DFT results

crystal; space group; system; theory; result; measured
orthorhombic Tl2BeF4 (001) on orthorhombic Bi2S3 (100); -; -; r2SCAN+rVV10; "ideal work of separation 0.298 J/m²; minimum atom–atom distance between film and substrate 2.72 angstrom; interface dipole potential step ΔV -0.434 eV"; -
MoInZnF6; P312, No. 149; -; r2SCAN+U; "hole effective density of states (Nv) at 300 K 8.7e+19 cm⁻³; E(VB) − E(VB−1) in the spin channel of the valence-band maximum 0.50 eV; energy separation between the spin-up and spin-down valence-band maxima 0.35 eV"; -
Sr3(BO3)2; R-3c; -; r²SCAN; "highest phonon frequency ω_max 1329 cm⁻¹; maximum longitudinal phonon frequency at the Gamma point 1329 cm⁻¹; phonon band center 447 cm⁻¹; Debye temperature from the first moment of the phonon density of states 858 K; largest gap in the vibrational density of states (VDOS) 283 cm⁻¹; vibrational energy at 0 K 83.2 meV/atom"; -
Mn3VTiZr(11-22); P-3m1, No. 164; -; r²SCAN; work function φ 3.94 eV; -
Cu3Fe2Se6O18; P21/c, No. 14; -; r2SCAN+U; "bulk/shear modulus ratio 1.71; longitudinal speed of sound 4.74 km/s; transverse sound velocity 2.71 km/s; average acoustic velocity 3.01 km/s; Debye temperature 377 K; minimum lattice contribution to the thermal conductivity 1.0 W/(m K)"; -
K8(H6TeO6)(P8O24)·2H2O; P-1, No. 2; -; r²SCAN; mean atomic volume 13.4 Å³ per atom; volume 13.42 Å³/atom (diffraction)
RbTcF6; Fm-3m; +2% biaxial strain in the (110) plane; r²SCAN; mean atomic volume 26.1 Å³ per atom; -
YCuW2O8; P-1; -; r²SCAN; "elastic tensor component C45 -14.3 GPa; elastic tensor component C46 -0.4 GPa; elastic tensor component C56 8.3 GPa"; -